Zr<sub>6</sub>TiPd (space group I4/mmm, #139) by DFT-r2SCAN → energy above hull 76 meV/atom, cohesive energy 5.47 eV/atom, states at Fermi level 0.97 per eV per atom, unenhanced Sommerfeld coefficient 18.24 mJ/(mol K²), density 6.82 g/cm³
Y<sub>2</sub>CoRhGa<sub>4</sub> (space group Amm2, #38) by DFT-r2SCAN → energy above hull 54 meV/atom, cohesive energy 4.39 eV/atom, states at Fermi level 0.64 per eV per atom, unenhanced Sommerfeld coefficient 12.16 mJ/(mol K²), density 7.25 g/cm³
Nb<sub>4</sub>MoRu<sub>3</sub> (space group Pmmm, #47) by DFT-r2SCAN → energy above hull 37 meV/atom, cohesive energy 6.54 eV/atom, states at Fermi level 0.88 per eV per atom, unenhanced Sommerfeld coefficient 16.64 mJ/(mol K²), density 10.01 g/cm³
HfPd<sub>7</sub>Ge<sub>2</sub> (space group I4/mmm, #139) by DFT-r2SCAN → energy above hull 31 meV/atom, cohesive energy 4.93 eV/atom, states at Fermi level 0.21 per eV per atom, unenhanced Sommerfeld coefficient 5.0 mJ/(mol K²), density 10.99 g/cm³, formation energy with spin-orbit coupling -0.641 eV/atom
Y<sub>2</sub>MgGeC (space group P4/mmm, #123) by DFT-r2SCAN → energy above hull 55 meV/atom, cohesive energy 4.88 eV/atom, states at Fermi level 0.08 per eV per atom, unenhanced Sommerfeld coefficient 1.00 mJ/(mol K²), density 4.71 g/cm³
Y2RuCu (space group Fm-3m) by DFT-r2SCAN → energy above hull 10 meV/atom, cohesive energy 4.91 eV/atom, states at Fermi level 0.54 per eV per atom, unenhanced Sommerfeld coefficient 5.04 mJ/(mol K²), density 7.09 g/cm³
SnIrSe3 (space group P21/m) by r2SCAN+rVV10 → energy above hull 101 meV/atom, cohesive energy 4.20 eV/atom, states at Fermi level 0.34 per eV per atom, unenhanced Sommerfeld coefficient 4.05 mJ/(mol K²), density 7.92 g/cm³, formation energy with spin-orbit coupling -0.363 eV/atom
Ba2AuS3 (space group Immm) by r2SCAN+rVV10 → energy above hull 0.0 meV/atom, cohesive energy 4.60 eV/atom, states at Fermi level 0.07 per eV per atom, unenhanced Sommerfeld coefficient 1.02 mJ/(mol K²), density 5.68 g/cm³, formation energy with spin-orbit coupling -1.688 eV/atom
TiRuAs (space group Pnma, #62) by DFT-r2SCAN → energy above hull 36 meV/atom, cohesive energy 5.39 eV/atom, states at Fermi level 0.75 per eV per atom, unenhanced Sommerfeld coefficient 5.31 mJ/(mol K²), density 8.29 g/cm³
Ni<sub>2</sub>ZrTe<sub>3</sub> (space group C2/m, #12) by DFT-r2SCAN → energy above hull 56 meV/atom, cohesive energy 4.19 eV/atom, states at Fermi level 0.53 per eV per atom, unenhanced Sommerfeld coefficient 7.44 mJ/(mol K²), density 6.82 g/cm³, formation energy with spin-orbit coupling -0.548 eV/atom
Ce<sub>6</sub>N<sub>5</sub> (space group C2/m, #12) by DFT-r2SCAN → energy above hull 38 meV/atom, cohesive energy 5.85 eV/atom, states at Fermi level 0.97 per eV per atom, unenhanced Sommerfeld coefficient 25.1 mJ/(mol K²), density 7.64 g/cm³
Cu3TcBr2F6 (space group C2/m) by DFT-r2SCAN → energy above hull 58 meV/atom, cohesive energy 3.71 eV/atom, states at Fermi level 0.33 per eV per atom, unenhanced Sommerfeld coefficient 9.5 mJ/(mol K²), density 4.34 g/cm³
Sr<sub>4</sub>CuRh<sub>2</sub>O<sub>9</sub> (space group C2, #5) by r2SCAN+U → energy above hull 0.0 meV/atom, states at Fermi level 0.27 per eV per atom, unenhanced Sommerfeld coefficient 10.2 mJ/(mol K²), density 5.85 g/cm³
CoV<sub>3</sub>S<sub>8</sub> (space group P6<sub>3</sub>mc, #186) by DFT-r2SCAN → energy above hull 93 meV/atom, cohesive energy 4.34 eV/atom, states at Fermi level 0.42 per eV per atom, unenhanced Sommerfeld coefficient 11.8 mJ/(mol K²), density 3.74 g/cm³
Hf<sub>3</sub>MoZn<sub>2</sub> (space group Cmmm, #65) by DFT-r2SCAN → energy above hull 5 meV/atom, cohesive energy 4.83 eV/atom, states at Fermi level 0.76 per eV per atom, unenhanced Sommerfeld coefficient 10.74 mJ/(mol K²), density 11.69 g/cm³, formation energy with spin-orbit coupling -0.223 eV/atom
ZrPdGa (space group P63/mmc) by DFT-r2SCAN → energy above hull 46 meV/atom, cohesive energy 4.98 eV/atom, states at Fermi level 0.47 per eV per atom, unenhanced Sommerfeld coefficient 3.33 mJ/(mol K²), density 8.66 g/cm³
SrAgZnSn2 (space group I-4m2) by DFT-r2SCAN → energy above hull 5 meV/atom, cohesive energy 2.92 eV/atom, states at Fermi level 0.22 per eV per atom, unenhanced Sommerfeld coefficient 2.60 mJ/(mol K²), density 6.59 g/cm³, formation energy with spin-orbit coupling -0.387 eV/atom
ZrNb<sub>4</sub>Ru<sub>5</sub> (space group P4/mmm, #123) by DFT-r2SCAN → energy above hull 82 meV/atom, cohesive energy 6.60 eV/atom, states at Fermi level 1.02 per eV per atom, unenhanced Sommerfeld coefficient 24.1 mJ/(mol K²), density 9.98 g/cm³
ScRuIn2 (space group Cmcm) by DFT-r2SCAN → energy above hull 66 meV/atom, cohesive energy 4.16 eV/atom, states at Fermi level 0.41 per eV per atom, unenhanced Sommerfeld coefficient 3.88 mJ/(mol K²), density 7.88 g/cm³
Ba<sub>2</sub>PuRuO<sub>6</sub> (space group Fm-3m, #225) by DFT-r2SCAN → energy above hull 1 meV/atom, cohesive energy 5.77 eV/atom, states at Fermi level 0.17 per eV per atom, unenhanced Sommerfeld coefficient 4.1 mJ/(mol K²), density 8.14 g/cm³, formation energy with spin-orbit coupling -2.723 eV/atom
Ce2RhIn8 (space group P4/mmm) by DFT-r2SCAN → energy above hull 0.0 meV/atom, cohesive energy 3.53 eV/atom, states at Fermi level 0.51 per eV per atom, unenhanced Sommerfeld coefficient 13.2 mJ/(mol K²), density 8.02 g/cm³; vs observed: Sommerfeld coefficient = 800 mJ/(mol K²) (roughly, in the paramagnetic state, above the Néel temperature, from the heat capacity, on a single crystal)
AgIrSbO<sub>6</sub> (space group P-31c, #163) by DFT-r2SCAN → energy above hull 74 meV/atom, cohesive energy 4.17 eV/atom, states at Fermi level 0.22 per eV per atom, unenhanced Sommerfeld coefficient 4.68 mJ/(mol K²), density 7.54 g/cm³, formation energy with spin-orbit coupling -0.893 eV/atom
Sc<sub>3</sub>ZrN<sub>3</sub> (space group I-43m, #217) by DFT-r2SCAN → energy above hull 51 meV/atom, cohesive energy 6.42 eV/atom, states at Fermi level 0.35 per eV per atom, unenhanced Sommerfeld coefficient 5.81 mJ/(mol K²), density 4.76 g/cm³
Hf<sub>5</sub>MnSb<sub>2</sub> (space group I4/mcm, #140) by DFT-r2SCAN → energy above hull 5 meV/atom, cohesive energy 5.47 eV/atom, states at Fermi level 0.75 per eV per atom, unenhanced Sommerfeld coefficient 14.16 mJ/(mol K²), density 11.95 g/cm³, formation energy with spin-orbit coupling -0.455 eV/atom